composition & method & conventional cell volume [Å³] \\
\hline
ReO3 (Pm-3m, Z = 1, diffraction) & experiment & 52 \\
HC4S2N2Cl (P21/c, 40 atoms per cell, 100 K, diffraction) & experiment & 656 \\
C18H17Cl2NO5 (P1, Z = 1, 296 K, diffraction) & experiment & 468 \\
P3H18RuC6S6O6 (C2/c, Z = 4, 298 K, diffraction) & experiment & 2040 \\